r2SCAN gives RbHo₂Cu₃S₅ in Cmcm, no. 63 a K_0 of 60 GPa. r²SCAN+rVV10 gives RbBeP in Pnma, no. 62 a K_0 of 31 GPa. r2SCAN gives Ti₂W₂C₃ in R-3m, no. 166 a K_0 of 300 GPa. r2SCAN predicts that La3Rh2Ge4 in C2/m has a K_0 of 90 GPa. r²SCAN+U predicts that LiVOF3 in P21 has a K_0 of 44 GPa. r2SCAN predicts that La₃NiAl₅ in P-62m, no. 189 has a K_0 of 64 GPa. rVV10 gives Sn₂PtSSe₅ in P3m1, no. 156 a K_0 of 41 GPa. r2SCAN gives Ba₂InRhO₆ in Fm-3m, no. 225 a K_0 of 153 GPa. r2SCAN predicts that Sc₅SbTe₄ in R-3m, no. 166 has a K_0 of 68 GPa. When NbAs (I41md) is measured, the bulk modulus is 179.6 GPa (tetragonal, powder, 300 K, high-pressure XRD). r2SCAN gives NbAs in I41md a K_0 of 172 GPa. r2SCAN gives NiGa₂Se₄ in P-3m1, no. 164 a K_0 of 28 GPa. HSE06 predicts that Co4FeRu3 in Im-3m (remark: doubtful: the cell is unstable against strain in DFT) has a K_0 of 198 GPa.